Compound & Space group & Case & measured & Theory & Remark & Result \\
\hline
Ba$_5$B$_4$O$_{10}$F$_2$ & C2/c, #15 & - & - & r²SCAN & - & average volume of barium atoms by Bader partitioning 23.9 Å³; average volume of boron atoms by Bader partitioning 1.6 Å³; average volume of oxygen atoms by Bader partitioning 16.0 Å³; average volume of fluorine atoms by Bader partitioning 14.9 Å³ \\
strontium hafnate & P6$_3$mc, #186 & under 15 GPa pressure & - & r2SCAN+rVV10+SOC & - & mean atomic volume 13.4 Å³/atom \\
CoNi$_2$ & Cmcm, #63 & - & - & r²SCAN & - & formation energy from the elements 0.00 eV per atom \\
PN$_5$S$_3$F$_2$ & R3m, #160 & - & - & r2SCAN+rVV10 & - & net spin moment 0.00 μ_B/atom \\
Te4O9 & R-3 & - & - & the Bethe-Salpeter equation (on r2SCAN's bands) & - & S$_1$ exciton binding energy (BSE) 0.529 eV; exciton singlet–triplet splitting 187.2 meV; f$_{osc}$ (first bright exciton, optimal polarization) 3.7 per nm³; first bright exciton's total oscillator strength 2.43 per nm³; energy spacing from the lowest singlet exciton (S$_1$) to the first nondark one 0.000 meV; splitting between the lowest singlet and the lowest bright exciton 110 meV \\
Rb$_3$Mn$_2$S$_4$ & C2/c, #15 & - & - & r2SCAN+rVV10 & - & EFG tensor eigenvalue V$_{zz}$ for Mn 4.31 ×10²¹ V/m²; η of the EFG at Mn 0.26; magnitude of the Mn quadrupole coupling constant 34.4 MHz; Mn NQR frequency ν$_{NQR}$ (highest line) 10.2 MHz \\
TaCu5Al4 & P4/mmm & - & - & GGA-PBEsol & - & density of states N(E) averaged over approximately E$_F$ ± 0.2 eV 0.234 states/eV per atom \\
chromia & R-3c, #167 & T/K = 600 & - & r2SCAN+U & - & heat-carrier mean free path (median) 40 nm; median velocity of the phonons responsible for heat conduction 4.4 km s⁻¹; median relaxation time of heat-carrying phonons 8.5 ps \\
SiPN$_3$ & Pna2$_1$, #33 & - & - & r²SCAN & - & net spin moment 0.00 μ_B/atom \\
MgTa$_4$VO$_{12}$ & P1, #1 & - & - & r2SCAN+U & - & bulk elastic modulus 125 GPa \\
AuSn$_2$ & R-3m, #166 & - & - & r²SCAN & - & shortest Au–Sn distance 2.80 Å \\
(O$_2$)SnF$_5$ & C2, #5 & - & - & r2SCAN+rVV10 & - & EFG tensor eigenvalue V$_{zz}$ for Sn 18.9 ×10²¹ V/m²; η of the EFG at Sn 0.65 \\
PtNiAgAl$_3$ & P4mm, #99 & - & - & r²SCAN & - & density ρ 8.688 g/cc; mean nearest-neighbor separation 2.585 Å; lattice parameter a 2.985 Å; cell parameter along the c axis 9.490 Å; average distance from the Ag site to its 14 nearest neighbors 2.911 Å \\
barium & Im-3m, #229 & - & volume = 63.44 Å³/atom (300 K, diffraction) & r²SCAN & - & mean atomic volume 65.1 Å³/atom \\
iron digermanide & P4/mmm, #123 & antiferromagnetic order between adjacent (100) planes & - & WC & doubtful: it includes the strain energy of another functional's geometry & E − E$_{FM}$ (reference started ferromagnetic) 2.35 meV per Fe atom \\
SrBiO$_2$F & P2$_1$/m, #11 & - & - & r²SCAN & - & √⟨u_a²⟩ of Sr at 298 K 0.097 Å; rms vibrational amplitude of Sr in the b direction at 298 K 0.088 Å; root-mean-square displacement of strontium along the c axis at 298 K 0.099 Å; √⟨u_a²⟩ of Bi at 298 K 0.111 Å; rms vibrational amplitude of Bi in the b direction at 298 K 0.093 Å; root-mean-square displacement of bismuth along the c axis at 298 K 0.095 Å \\